DFT results

## hexagonal TaCr₂C₂P (P6₃/mmc)
r²SCAN results
volume: 11.2 Å³/atom

## tetragonal ordered Si₀.₅Ge₀.₅S₂ (I4̄), superlattice with 1/1 periodicity
r²SCAN results
volume: 23.2 Å³/atom

## Po₀.₂₅₇Zr₀.₇₄₃O₂ (Fm3̄m), disordered solid solution
r²SCAN results
remark: The cell didn't keep the structure that is given, since its atoms lie 0.38 Å (rms) from their sites, so its values are those of a distorted form
volume: 12.1 Å³/atom

## orthorhombic arsenic trisulfide (As₂S₃) (Pnma)
r2SCAN+rVV10 results
volume: 22.0 Å³/atom
experimental value: As2S3 (P21/c): volume 23.14 Å³/atom (diffraction)